Calculated properties

* Cu₂ZnSbSe₄ (space group I4̄2m, no. 121): r2SCAN volume 23.7 Å³/atom
* MoMnRh2 (space group P4/mmm): r2SCAN volume 14.2 Å³/atom
* Ti3CrC4 (space group Pm-3m), no spin: r2SCAN volume 9.7 Å³/atom
* rhodium(III) oxide hydroxide (space group Pna2₁, no. 33): r²SCAN+D4 volume 8.2 Å³/atom
* Hg2S (space group Pn-3m): optB88-vdW volume 38.2 Å³/atom
* TcP₂O₇ (space group I4̄2d, no. 122): r2SCAN volume 12.4 Å³/atom
* TlAgTe2 (space group I-4m2): r2SCAN volume 32.9 Å³/atom; vs observed: volume 29.23 Å³/atom (diffraction)
* lanthanum disilicide (space group I4/mmm, no. 139): PBEsol volume 24.5 Å³/atom
* CaAuSi (space group Imm2, no. 44): r2SCAN volume 20.0 Å³/atom
* Li₃MoO₃F₃ (space group R3, no. 146): r2SCAN volume 10.2 Å³/atom
* LuPd₂Al (space group Cmcm, no. 63): r2SCAN volume 17.5 Å³/atom
* CaAu₂Ga₂ (space group P4/nmm, no. 129): r2SCAN volume 20.3 Å³/atom
* CsFeI₃ (space group P6₃/mmc, no. 194): r²SCAN+rVV10 volume 37.9 Å³/atom
* ScAl2N3 (space group I-4m2): PBEsol volume 11.7 Å³/atom
* CsScTe2 (space group R-3m): r²SCAN+rVV10 volume 35.4 Å³/atom
* VO2F (space group Cc): r²SCAN+rVV10 volume 11.7 Å³/atom
* Cu₂ZrTeI₄ (space group I4, no. 79): r²SCAN+rVV10 volume 30.8 Å³/atom
* Sc₂Ir₅Pt (space group P4/mmm, no. 123): r2SCAN volume 15.1 Å³/atom
* BaRhIrP₂ (space group P3₁21, no. 152): r2SCAN volume 19.7 Å³/atom
* RbKPt4 (space group F-43m): r²SCAN+rVV10 volume 19.6 Å³/atom
* cadmium pyroborate (space group P1̄, no. 2): PBE volume 12.2 Å³/atom; vs observed: volume 11.68 Å³/atom (293 K, diffraction)
* Ba2Pa2O7 (space group Fd-3m): r2SCAN volume 17.8 Å³/atom
* Y₃Te₄ (space group Pm3̄m, no. 221): r²SCAN+rVV10 volume 32.5 Å³/atom
* Ni₂BeSi₂ (space group P3m1, no. 156): r2SCAN volume 11.3 Å³/atom